Calculated properties

Compound & Space group & Functional & Cell volume per atom [Å3/atom] & experiment \\
\hline
TaCo4Ga3 & R-3m & r2SCAN & 12.3 & - \\
Mn(NH₂)₂ & P4₂/nmc & r2SCAN+rVV10 & 8.6 & Mn(NH2)2 (I41/acd): volume 9.42 Å³/atom (diffraction) \\
ZrPtSb & Pnma & PET-OMat-S (machine-learned potential) & 20.0 & - \\
ZnGa₂GeN₄ & Pmm2 & r2SCAN & 11.4 & - \\